Experimental results

As measured, Cu3SbSe4 (I-42m, 16 atoms per cell, polycrystal, 98.1% dense, X-ray diffraction) is found to have a unit cell volume of 358.8 Å³. Li3Bi (cubic, Fm-3m, 16 atoms per cell) was studied experimentally, and its unit cell volume equals 301.8 Å³.